We ran r2SCAN on IrNi$_{2}$ (#139) and found that its absorption cross section per particle volume (C$_{abs}$/V) for a small sphere immersed in water, 400 to 700 nm is 11 μm²/μm³ and its absorption cross section per particle volume (C$_{abs}$/V) for a small sphere immersed in water, 700 to 1350 nm is 2.6 μm²/μm³.
When Ag$_{2}$O$_{3}$ (#43) (+2% (100) biaxial strain) is calculated with PBEsol, the harmonic mean of the directional hole effective masses is 2.946 m0, the E$_{strained}$ − E$_{unstrained}$ is 4.446 meV atom⁻¹ and the mean biaxial stress (tension positive) is 3.122 GPa.
We ran r2SCAN with HSE06 band edges on the Os/GaAs(110) contact (remark: this method failed a lab check: a barrier's change between two contacts on one III–V crystal; this method failed a lab check: a barrier's change between two nitrides or other such compounds on Si or Ge) and found that its electron Schottky barrier is 0.51 eV and its hole Schottky barrier is 0.71 eV.
When SnHfNi$_{2}$O$_{6}$ (#146) (temp. 300 K) is calculated with r2SCAN+U, the frequency below which phonons contribute 50% of κ$_{L}$ is 60 cm^-1 and the frequency below which phonons contribute 90% of κ$_{L}$ is 118 cm^-1.
When Pmc21 AlGaN2(010) [wurtzite (10-10)] on P63/mmc MoTe2(0001) is calculated with r2SCAN+rVV10, the work per unit area to separate the interface into two free surfaces is 0.480 J/m², the minimum interfacial distance is 3.35 angstrom and the interface dipole potential step ΔV is 0.186 eV.
When TiMg$_{14}$Ca (#187) is calculated with r2SCAN, the compression modulus is 39 GPa.
When CdLiPO$_{4}$ (#33) is calculated with r2SCAN, the average on-site IFC (Li) is 48 N/m, the average on-site IFC (Cd) is 148 N/m, the average on-site IFC (P) is 992 N/m and the average on-site IFC (O) is 321 N/m.
We ran r2SCAN+rVV10 on Ni5AlSe2 (I4/mmm) (+0.75% biaxial strain in the (001) plane) and found that its near-Fermi-level density of states (DOS, window half-width ≈ 0.2 eV) is 0.542 states/eV per atom, its E$_{strained}$ − E$_{unstrained}$ is 0.762 meV atom⁻¹ and its mean biaxial stress (tension positive) is 1.193 GPa.
We ran r2SCAN with HSE06 band edges on a Dy-on-Cu substitution in Nb$_{13}$CuO$_{33}$ (#12) (remark: further charges may be stable; By its imaginary polar vibration the perfect crystal would distort at 0 K, and these numbers are for the undistorted form; 4f levels left out) and found that its (+2/+1) defect level above the top of the valence band is 1.97 eV, its (+2/+1) defect level below the bottom of the conduction band is 0.01 eV and its donor ionization energy (+1/0) is 0.00 eV.
We ran PET-OMat-S (machine-learned potential) on Ni$_{3}$Sr$_{4}$P (#25) and found that its Hill-averaged shear modulus G$_{H}$ is 16.99 GPa, its Young's modulus (Voigt–Reuss–Hill average) is 43.23 GPa, its Hill-averaged Poisson ratio is 0.272, its longitudinal wave speed c$_{L}$ in a polycrystal is 3.494 km/s, its transverse elastic wave velocity in the polycrystal is 1.955 km/s and its θ$_{D}$ from elastic constants is 218.6 K.
When vacancy-assisted diffusion of substitutional Si on Al sites in fcc Al is calculated with r2SCAN, the migration energy (E$_{m}$) for three-dimensional transport is 0.70 eV, the highest TS energy among impurity hops is 0.63 eV, the E$_{a}$ for diffusion is 1.42 eV, the single-vacancy formation energy is 0.79 eV and the binding energy between a solute atom and a vacancy (positive if favourable) is 0.07 eV. Experiment gives Al (Fm-3m) an activation energy of diffusion of 136 kJ/mol (for Si, dilute).
We ran r2SCAN + spin-orbit coupling on electrons in VCdNaO$_{4}$ (#63) and found that its maximum PF/τ at 300 K is 14 ×10¹⁰ W/(m K² s), its maximum PF/τ at 600 K is 23 ×10¹⁰ W/(m K² s) and its maximum PF/τ at 900 K is 22 ×10¹⁰ W/(m K² s).
When VPO4 (Pnma) is calculated with HSE06, the size of the largest magnetic moment inside any vanadium atomic sphere is 1.52 Bohr magnetons. In the lab, VPO4 (Cmcm) shows an ordered moment of 0.8 μB (for V, at 2 K, by neutron diffraction, on a powder).
When BaMoP$_{2}$O$_{8}$ (#147) is calculated with r2SCAN+U, the electron density-of-states effective mass is 3.9 m0, the effective density of states for electrons at T = 300 K is 1.9e+20 cm^-3, the energy difference from the first conduction band to the next with the same spin is 3.27 eV, the energy offset to the CBM of the other spin channel is 1.23 eV, the m$_{h}$ is 4.4 m0 and the m*$_{DOS}$,h is 5.9 m0.
When NbSbO$_{4}$ (#14) is calculated with G0W0 with the Bethe-Salpeter equation (from r2SCAN), the calculated G0W0+BSE optical gap is 3.83 eV, the lowest direct exciton energy (G0W0+BSE) is 3.87 eV and the calculated excitonic binding energy entering the optical bandgap is 0.31 eV. In the lab, NbSbO4 (Pna21) shows a band gap of 3.1 eV (powder, diffuse reflectance).
When Na3NpCl6 (R-3) is calculated with r2SCAN+U, the formation energy relative to the convex hull is 39 meV atom⁻¹ and the ρ is 3.09 g/cm3.